Computed values

Within r²SCAN, Ba₇B₁₆O₃₁ in P1 (remark: without LO-TO splitting) is found to have a highest optical phonon frequency at Γ of 1576 cm^-1.
TiHfCN in P4/mmm was studied in r²SCAN, where its ΘD (elastic) equals 681.3 K.
Within r²SCAN, the Y-Hg compound Y₂Hg in Pnma is found to have a V/N of 27.7 Å3/atom.
the Tm-Ni-In compound TmNi₄In in F4̄3m was studied in PBE, where its V/N equals 14.4 Å3/atom. As measured, it has a volume of 14.25 Å³/atom (diffraction).